Within DFT-HSE06, Ba₂TiO₄ in Ama2 is found to have a computed band-gap energy of 5.40 eV.
PtHg2 in P4/mmm was studied in DFT-r2SCAN, where its crystal density equals 14.78 g/cc, its formation energy ΔEcp relative to the most competing phases equals 19 meV per atom, its crystal binding energy relative to isolated atoms equals 2.31 eV atom⁻¹ and its DOS at the Fermi level equals 0.30 per eV per atom. When it is measured, the density is 15.6 g/cm³ (PtHg2 type, tetragonal, calculated from lattice parameters).
Within DFT-r2SCAN, Ca₃AsCl₃ in I4₁32 is found to have a ΔHf of -2.30 eV atom⁻¹.
A sheet of MoSeTe in C2/m (1 ML) was studied in PBE+D3(BJ), where its cleaving energy equals 0.56 J/m^2.
ScMoB3 in I41/amd was studied in DFT-r2SCAN, where its crystal density equals 5.81 g/cc, its crystal binding energy relative to isolated atoms equals 6.37 eV atom⁻¹ and its DOS at the Fermi level equals 0.15 per eV per atom.
RuTeSe in P2₁3 was studied in DFT-r2SCAN (remark: without LO-TO splitting), where its ω_max(Γ) equals 253 cm-1.
BaMgAsH in P4/nmm was studied in DFT-r2SCAN, where its crystal density equals 4.25 g/cc, its formation energy ΔEcp relative to the most competing phases equals -31 meV per atom and its crystal binding energy relative to isolated atoms equals 3.23 eV atom⁻¹.
YThS₂ in R3̄m was studied in DFT-PBEsol, where its net spin moment equals 0.00 μB per atom.
Within r2SCAN+U, Mg₂CoO₄ in Fd3̄m is found to have a crystal density of 3.96 g/cc and a formation energy ΔEcp relative to the most competing phases of 138 meV per atom.
Within DFT-r2SCAN, LuCu₃Ga₂ in Cmmm is found to have a maximum zone-center phonon frequency without the nonanalytic correction of 292 cm-1, a frequency of the lowest-lying optical mode of 74 cm-1 and a frequency of Lu vibrating in phase with its periodic images of 94 cm-1.
Within DFT-r2SCAN, LiMgAlH₆ in P3̄1c is found to have a crystal density of 1.36 g/cc, a formation energy ΔEcp relative to the most competing phases of 10 meV per atom and a crystal binding energy relative to isolated atoms of 2.56 eV atom⁻¹.
Rb₃AuSn₄ in Pmmn was studied in DFT-r2SCAN, where its mean atomic volume equals 39.8 Å^3/atom.
Within DFT-r2SCAN, BaCo₃O₆ in Cmcm is found to have a mean atomic volume of 12.6 Å^3/atom.
Rb₂SiTe₂S in C2/m was studied in DFT-r2SCAN, where its net spin moment equals 0.00 μB per atom.
A sheet of 2H-TaS₂ (layer count 2) was studied in vdW-DF-C09, where its cleaving energy equals 0.54 J/m^2.
Within r2SCAN+rVV10, Cs₂Ga₁₈Se₁₉ in P6̄ is found to have a mean atomic volume of 31.2 Å^3/atom.
Within DFT-PBEsol, LiPO₃ in R3̄c is found to have a crystal density of 2.691 g/cc, an average nearest-neighbor distance of 1.622 Å, an a-axis lattice constant of 4.960 Å, a lattice constant c of 14.93 Å and a ⟨dNN⟩ (P site, 3-fold coordination) of 1.493 Å. In the lab, LiPO3 (phase not stated) shows a density of 2.55 g/cm³ (powder, 293 K).
cubic SrF₂ was studied in r2SCAN+rVV10, where its ν (Hill average) equals 0.302, its longitudinal wave speed cL in a polycrystal equals 5.384 km s⁻¹, its aggregate shear-wave velocity VS equals 2.868 km s⁻¹ and its θD^el equals 378.2 K. In the lab, SrF2 (Fm-3m) shows a Poisson's ratio of 0.287 (300 K, Hill average of single-crystal elastic constants), a longitudinal speed of sound of 5.249 km/s (fluorite, 298 K, Hill average of single-crystal constants, ultrasonic pulse), a transverse speed of sound of 2.852 km/s (260 K, Hill average of single-crystal elastic constants) and a Debye temperature of 378 K (cubic, single crystal).
Within HSE06 with spin-orbit coupling, AuTlPo in Pmma is found to have a HSE06+SOC band gap of 0.00 eV, a signed inversion gap at the HSE06 level (positive if normal, negative if inverted) of 0.75 eV and a topological energy gap from the HSE06 hybrid functional of 0.00 eV.
Within DFT-r2SCAN, WCo₂Ir₄Ga in P4/mmm (treated as non-magnetic) is found to have a crystal density of 17.76 g/cc, a crystal binding energy relative to isolated atoms of 6.29 eV atom⁻¹ and a DOS at the Fermi level of 0.585 per eV per atom.
Within DFT-r2SCAN, Zr₂NbAl in P4₂/mmc is found to have a mean atomic volume of 19.9 Å^3/atom.
Zn5SeTe4 in Imm2 was studied in TPSS, where its harmonic average of the effective mass of holes over crystal directions equals 0.223 m₀.
rock-salt CsCl in Fm3̄m was studied in PET-OMAD-S (machine-learned potential), where its shear modulus (VRH average) equals 6.56 GPa, its Hill-averaged Young's modulus equals 17.12 GPa, its single-crystal elastic constant C11 equals 33.12 GPa, its single-crystal elastic constant C12 equals 5.31 GPa, its single-crystal elastic constant C44 equals 3.76 GPa and its ν (Hill average) equals 0.304. When CsCl (CsCl structure, Pm-3m) is measured, the shear modulus is 9.91 GPa (polycrystal, 298 K, Voigt-Reuss-Hill average of single-crystal constants, from single-crystal elastic constants). When CsCl (cubic, Pm-3m) is measured, the Young's modulus is 25 GPa (polycrystal, 293 K) and the Poisson's ratio is 0.27 (polycrystal, 293 K).
Within DFT-r2SCAN, Tl₂CuBeF₆ in P2₁/m is found to have a mean atomic volume of 16.7 Å^3/atom.
BaCdSbF in P4/nmm was studied in r2SCAN with spin-orbit coupling, where its signed inversion gap at the r2SCAN level (positive if normal, negative if inverted) equals 0.71 eV.
Within rVV10, Sn₂PtS₃Se₃ in Cm is found to have a computed band-gap energy of 0.51 eV.
Within DFT-HSE06, BaCu₄Se₃ in Cmcm is found to have a computed Eg (direct) of 1.60 eV.
Within HSE06@PBE, CdCl₂ in R3̄m (at 3 GPa) is found to have a computed minimum direct band gap of 4.926 eV. Experimentally, CdCl2 (R-3m) at ambient pressure has a band gap of 6.4 eV (single crystal, near-normal-incidence reflectance).
LiGe₂N₃ in Cc was studied in DFT-r2SCAN, where its net spin moment equals 0.00 μB per atom.
Na2PtP2 in Cmcm was studied in DFT-PBE, where its net spin moment equals 0.00 μB per atom.
Within DFT-HSE06, TlBa₂BiS₄ in Cm is found to have a computed Eg (direct) of 1.80 eV.
Within PBE+U, zinc-blende CoO is found to have a crystal density of 5.10 g/cc. As measured, CoO (fcc, Fm-3m) has a density of 6.45 g/cm³.